Compound	Space group	System	Functional	Remark	Result	experimental value
chalcopyrite Ga2AsP	I-42d	As self-interstitial (As(i))	hybrid DFT (HSE06)	further charges may be stable	transition level above valence band (+1/-1) 1.07 eV; transition level below conduction band (+1/-1) 0.98 eV	-
hexagonal La2O3	-	H-N pair (H(i)–N(O))	hybrid DFT (HSE06)	the host may rearrange around N_O–H_i(+6); N_O–H_i(+6) may not be converged	net spin moment (charge +6) 0 μB	-
Al7BN8	Cm	Na on B's site	r2SCAN with HSE06 band edges	further charges may be stable	emission width at 300 K (electron capture at charge -1) 0.59 eV	-
RuGaAl	Fdd2	(111) surface	DFT (r2SCAN)	may be polar	surface energy 2.0 J/m²	-
Mg2Si2P3Sb	C2	-	DFT (r2SCAN)	-	lowest optical phonon at the zone centre (negative if imaginary) 99.16 cm⁻¹	-
Au2CuZn	P4/mmm	-	PBEsol+SOC	-	density of states within about 0.2 eV of the Fermi level 0.290 states/eV per atom	-
In2AlAsSb2	F222	-	DFT (LDA)	-	density of states within about 0.4 eV of the Fermi level 0.409 states/eV per atom	-
WMo2	P-1	-	DFT (r2SCAN)	-	states at the Fermi level 0.48 per eV per atom	-
LiPO3	P2_1/c	-	DFT (r2SCAN)	-	elastic constant (C46) 1.2 GPa	-
β-C2H2O4	-	pressurized to 3 GPa	rVV10	-	volume 8 Å³ per atom	C2H2O4 (P21/c) at ambient pressure: volume 9.65 Å³/atom (192 K, diffraction)
Ni6GeSi2	P-62m	-	DFT (r2SCAN)	-	volume 11 Å³ per atom	-
Pd2ZrIn	Fm-3m	-	MS2	-	formation energy -0.7 eV per atom	-
MgIn5Sn4	P4/mmm	-	DFT (r2SCAN)	-	colour CIELAB (L*) 94; colour CIELAB (a*) 1; colour CIELAB (b*) -1; colour CIELAB (C*) 2	-
Cd5ZnSeS3Te2	Cm	-	Stillinger-Weber (force field)	-	transverse speed of sound in a polycrystal 2.424 km/s; elastic Debye temperature 266.7 K	-
Sc5CO5	C2/m	-	DFT (r2SCAN)	-	elastic constant (C46) 2.1 GPa	-
C4H4O5N	P-1	-	r2SCAN+rVV10	-	mean electron effective mass 13.00 electron masses	-
Ca3C3S	P1	-	DFT (r2SCAN)	-	calculated band gap 1.4 eV	-
GaAlN2	R3m	-	PET-OMat-S (machine-learned potential)	-	lowest optical phonon at the zone centre (negative if imaginary) 116.2 cm⁻¹	-
NiPaSn2S5	Cmc21	-	r2SCAN+rVV10	-	energy above hull 78 meV/atom; cohesive energy 4.71 eV/atom; density 5.39 g/cm³; formation energy with spin-orbit coupling -0.924 eV/atom	-
R-3c lanthanum aluminate (01-12) grown on Pm-3m lead titanate (100)	-	-	r2SCAN+rVV10	-	shortest distance across 1.77 Å	-
VRuAs	P-62m	-	DFT (r2SCAN)	-	volume 15 Å³ per atom	-
La5Sn2Sb	I4/mcm	-	DFT (r2SCAN)	-	sizes of spin moments (with spin-orbit coupling, La) 0.31 μB; net spin moment (with spin-orbit coupling) 3.66 μB per formula unit	-
SrZrN2	P4/nmm	at the lattice parameters of SrTiN2	DFT (LDA)	-	calculated smallest direct gap 0.982 eV	-
Pt6InGe	I-42m	-	DFT-PBEsol	-	density 18.17 g/cm³; mean distance to the nearest neighbour 2.624 Å; lattice constant a 5.578 Å; lattice constant c 7.976 Å; mean distance from the In site to its 12 nearest neighbours 2.807 Å	-
CsCuVCl6	C2	-	hybrid DFT (HSE06)	-	sizes of the largest moments within atomic spheres (V) 1.73 μB; sizes of the largest moments within atomic spheres (Cu) 0.66 μB	-
Sc6Mg5Sb	Cmmm	-	DFT (r2SCAN)	-	log moment slope with log volume 2.38; hydrostatic bulk modulus 54.9 GPa	-
Sr3Au2Al4	C2/m	-	DFT (r2SCAN)	-	interband ε2 (3 eV) 5.6; interband ε2 (5 eV) 4.6	-
YZrAs2	R-3m	-	DFT (r2SCAN)	-	elastic constant (C11) 183 GPa; elastic constant (C12) 51.3 GPa; elastic constant (C13) 73.2 GPa; elastic constant (C33) 164 GPa; elastic constant (C44) 86.6 GPa; elastic constant (C14) 29.6 GPa	-
VPdNi4	F-43m	neutral vanadium vacancy (Vac(V)), 24-atom supercell, referenced to the pure elements	DFT-PBEsol	-	formation energy 3.8 eV	-
orthorhombic Sb2Se3	Pnma	Er on Sb's site, site 4c at 0.03 0.25 0.24	r2SCAN+rVV10 with HSE06 band edges	The perfect crystal gains by a distortion that a defect or a carrier set off in another calculation, so it is probably unstable at 0 K, and these numbers are for the undistorted form	unpaired electrons outside 4f shells (charge +1) 1; unpaired electrons outside 4f shells (charge 0) 0.00	-
NaCmF4	P3	-	DFT (r2SCAN)	-	nearest neighbours (Na–F) 2.30 Å; nearest neighbours (Cm–F) 2.36 Å	-
c-BN	-	p-type carriers	PBEsol on HSE06 bands + spin-orbit coupling	The power factor isn't converged with the carriers' mesh of wavevectors	highest phonon energy 161 meV	-